DFT results

- V7Ru (Im-3m): r²SCAN net spin moment 0.16 μB per atom
- K3Yb(BO3)2 (Pnnm, orthorhombic): r²SCAN energy above the hull (EAH) 0.0 meV atom⁻¹, E_coh per atom 5.44 eV atom⁻¹, density 3.93 g/cm3, formation enthalpy with spin-orbit coupling -2.616 eV atom⁻¹
- Ra2H2Te (I4/mmm, tetragonal), calculated at 300 K: r2SCAN+rVV10 median free path ℓ of the phonons that carry heat 19 nm, median group speed of heat-conducting phonon modes 1.3 km s⁻¹, median heat-carrier lifetime 15 ps
- TlAgF4 (Cmmm, orthorhombic): r²SCAN main component V_zz of the EFG tensor at Tl 24.6 ×10²¹ V/m², asymmetry parameter of the electric field gradient at Tl 0.82, main component V_zz of the EFG tensor at Ag -0.82 ×10²¹ V/m², asymmetry parameter of the electric field gradient at Ag 0.64
- zinc tetracyanoborate (ZnB2C8N8) (P-3m1, trigonal): r2SCAN+rVV10 vertical distance between the top and bottom atoms of a layer 9.87 Å, layer strain upon isolation from the bulk -0.3 %, bulk layer spacing d 5.88 Å, closest interlayer contact distance 3.00 Å
- Ba2Cu3O6 (P2/m, monoclinic): r2SCAN shifted to the HSE06 gap n at 589 nm along the indicatrix axis 5° from the crystallographic c axis 2.19, real part of the refractive index for E ∥ b at 589 nm 1.96, n(589 nm) nearly ⊥ bc 4.89
- scheelite SrWO4 (I41/a), holes: HSE06+SOC thermopower at 900 K for a doping level of 1e+18 cm⁻³ 854 μV/K, thermopower at 900 K for a doping level of 1e+19 cm⁻³ 656 μV/K, thermopower at 900 K for a doping level of 1e+20 cm⁻³ 457 μV/K, thermopower at 900 K for a doping level of 1e+21 cm⁻³ 262 μV/K
- MgSSe (37.5% Se)/MgS0.5Se0.4375Te0.0625 heterojunction on a (001) InP substrate: HSE06+SOC conduction band offset E_c(MgS0.5Se0.4375Te0.0625) − E_c(MgS0.625Se0.375) -0.040 eV, valence band offset E_v(MgS0.625Se0.375) − E_v(MgS0.5Se0.4375Te0.0625) -0.388 eV, calculated bandgap of MgS0.625Se0.375 3.826 eV, calculated bandgap of MgS0.5Se0.4375Te0.0625 3.398 eV
- CoNiAgIr (Pmm2, orthorhombic), uniaxial strain ε = -0.5% along [010]: r²SCAN density of states within about 0.2 eV of the Fermi energy 0.897 states/eV per atom, avg. Fermi velocity v_F 2.677 10⁵ m/s, spin polarization around the Fermi energy -53.93 %, maximum site-projected spin moment 2.150 Bohr magnetons, strain energy 0.213 meV atom⁻¹, σ_uniaxial (tensile > 0) -1.256 GPa
- iron monoboride (FeB) (Cmcm, orthorhombic): r²SCAN pressure shift rate of the highest-frequency vibrational mode 3.4 cm-1/GPa, −d ln ω_max/d ln V 1.08, minimum mode Grüneisen parameter γ_min (ω ≥ 50 cm-1) 1.08, modulus of volume elasticity 258 GPa; vs expt.: FeB (Pnma): bulk modulus 248 GPa (powder, X-ray diffraction in a diamond anvil cell to 24 GPa)
- carbon disulfide (CS2) (P63/mmc, hexagonal), P = 1.5 GPa: HSE06+D3(BJ) atomic volume 12.5 A^3/atom
- Ca2RhO4 (I41/acd, tetragonal): r²SCAN density of states at the Fermi level 0.41 per eV per atom
- PtNiCu2 (P4/mmm, tetragonal): GGA-PBEsol calculated electronic band gap 0.00 eV
- LaSnGe (Cmcm): r²SCAN ⟨V_Bader⟩(La) 24.0 Å^3, ⟨V_Bader⟩(Sn) 31.6 Å^3, ⟨V_Bader⟩(Ge) 27.0 Å^3
- P42/mnm RuO2(100)/F-43m GaSb(110): r2SCAN+rVV10 (remark: this method failed a lab check: work of separation) work of separation 1.19 J m-2
- tin selenohypodiphosphate (Sn2P2Se6) (Pc, monoclinic): perturbation theory (r2SCAN) ε_∞ used in AMSET 9.3